First-principles data

Formula & Space group & System & observed & Functional & Remark & Calculated band gap [eV] \\
\hline
SrMgSnSe$_{4}$ & #43 & - & SrMgSnSe4 (orthorhombic): band gap 1.8 eV & vdW-DF-cx & - & 1.8 \\
Au$_{5}$Ge & #155 & - & - & GGA-PBEsol & - & 0.0 \\
Be$_{4}$SiN$_{4}$ & #10 & - & - & r²SCAN & - & 4.5 \\
K$_{3}$TmY$_{2}$S$_{6}$ & #12 & - & - & r²SCAN+rVV10 & 4f levels left out & 2.7 \\
RbFeTe$_{2}$ & #15 & - & - & r²SCAN+rVV10 & - & 0.8 \\
BiO2 & P21 & - & BiO2 (C2/c): optical gap 2.0 eV (at an unstated temperature) & G0W0 with spin-orbit coupling & - & 1.9 \\
Ba2YInSe5 & Cmc21 & - & band gap 2.31 eV (powder, diffuse reflectance) & vdW-DF2 & - & 0.9 \\
Cs$_{2}$Er$_{2}$PaS$_{6}$ & #12 & - & - & HSE & 4f levels left out & 2.0 \\
V$_{4}$O$_{5}$F$_{7}$ & #1 & - & - & HSE & - & 2.8 \\
Ti$_{2}$TaMo$_{3}$ & #99 & (110) surface, film thickness 8.9 Å & - & HSE & - & 0.0 \\
scheelite-type calcium molybdenum oxide & - & uniaxial [110] strain of -1.5% & unstrained CaMoO4 (tetragonal scheelite, I41/a): band gap 3.79 eV (powder, UV-vis diffuse reflectance) & r²SCAN0 & - & 6.1 \\
CsMo$_{3}$S$_{3}$ & #176 & - & - & HSE & - & 0.0 \\
Hg4O2TeS & Cm & - & - & SCAN & - & 0.0 \\
C$_{6}$H$_{8}$N$_{3}$O$_{5}$Re & #2 & P = 6 GPa & - & HSE06+D3(BJ) & - & 4.1 \\
CdPu$_{4}$O$_{12}$ & #12 & - & - & HSE & - & 0.0 \\
Tl$_{3}$HoI$_{6}$ & #5 & - & - & HSE & 4f levels left out & 3.3 \\